DFT results

With DFT-r2SCAN, we obtain for Sc2InS (R-3m) (remark: metallic, and in good metals electrons carry most of the heat) an electronic part of the thermal conductivity at 300 K derived from the electrical resistivity via the W–F law of 25 W m⁻¹ K⁻¹, a Pugh's ratio B/G of 1.77, a P-wave velocity V_P of 5.51 km/s, a speed of sound (transverse waves) of 3.13 km/s, an average speed of sound of 3.48 km/s, a Debye temp. of 376 K and a minimum lattice thermal conductivity of 0.86 W m⁻¹ K⁻¹. Calculations on C40 tantalum disilicide with DFT-r2SCAN (remark: metallic, and in good metals electrons carry most of the heat) yield an electronic part of the thermal conductivity at 300 K derived from the electrical resistivity via the W–F law of 25 W m⁻¹ K⁻¹, a Pugh's ratio B/G of 1.25, a P-wave velocity V_P of 6.67 km/s, a speed of sound (transverse waves) of 4.14 km/s, an average speed of sound of 4.57 km/s, a Debye temp. of 559 K and a minimum lattice thermal conductivity of 1.4 W m⁻¹ K⁻¹. Experiment gives TaSi2 (P6422) a Debye temperature of 552 K (from elastic constants by resonant ultrasound spectroscopy). With DFT-r2SCAN, we obtain for dihafnium sulfide (P-3m1) (remark: metallic, and in good metals electrons carry most of the heat) an electronic part of the thermal conductivity at 300 K derived from the electrical resistivity via the W–F law of 32 W m⁻¹ K⁻¹, a Pugh's ratio B/G of 2.08, a P-wave velocity V_P of 4.52 km/s, a speed of sound (transverse waves) of 2.45 km/s, an average speed of sound of 2.73 km/s, a Debye temp. of 303 K and a minimum lattice thermal conductivity of 0.73 W m⁻¹ K⁻¹. Calculations on L10 AgAu (P4/mmm) with DFT-r2SCAN (remark: metallic, and in good metals electrons carry most of the heat) yield an electronic part of the thermal conductivity at 300 K derived from the electrical resistivity via the W–F law of 270 W m⁻¹ K⁻¹, a Pugh's ratio B/G of 4.40, a P-wave velocity V_P of 3.38 km/s, a speed of sound (transverse waves) of 1.41 km/s, an average speed of sound of 1.60 km/s, a Debye temp. of 184 K and a minimum lattice thermal conductivity of 0.51 W m⁻¹ K⁻¹.